Sr2Lu3As3 (I4/mmm, tetragonal) / r2SCAN+rVV10 / net magnetization: 0.1 μB per atom
Sr2PtBi (I4/mmm, tetragonal) / r2SCAN+rVV10 / net magnetization: 0.0 μB per atom
Zr2CSb2 (P-3m1) / r2SCAN+rVV10 / net magnetization: 0.0 μB per atom
KCoO2 (P4/nmm, tetragonal) / r2SCAN+rVV10 / net magnetization: 0.0 μB per atom
MnSe (R-3m, rhombohedral), in the MnS lattice / WC+U / net magnetization: 0.0 μB per atom
MnCl3 (P31) / r2SCAN+rVV10 / net magnetization: 1.0 μB per atom
HoScB4 (Pbam, orthorhombic) / r²SCAN (remark: 4f moments left out) / net magnetization: 0.0 μB per atom
Ba4ZrSnO8 (Cmmm, orthorhombic) / r²SCAN / net magnetization: 0.0 μB per atom
Cs2NaCrP2 (Ibam, orthorhombic) / r2SCAN+rVV10 (remark: the magnetic order is undecided) / net magnetization: 0.5 μB per atom
LiCuO (P4/mmm, tetragonal) / r2SCAN+rVV10 / net magnetization: 0.0 μB per atom
Sc6NiSi3 (P63/m, hexagonal) / r²SCAN / net magnetization: 0.0 μB per atom
Rb2Te (P63/mmc, hexagonal) / r²SCAN / net magnetization: 0.0 μB per atom
Li2UF5 (Cmmm, orthorhombic) / r2SCAN+U / net magnetization: 0.0 μB per atom
Lu2NiMnO6 (R3, rhombohedral) / r2SCAN+U / net magnetization: 0.5 μB per atom; vs experimental value: Lu2NiMnO6 (P21/c): saturation moment per atom 0.52 μB (2.5 K, magnetometry)
Cs3RbS (Pm-3m, cubic) / r2SCAN+rVV10 / net magnetization: 0.0 μB per atom
Cs3Cd4As4 (Pmm2, orthorhombic) / r²SCAN / net magnetization: 0.0 μB per atom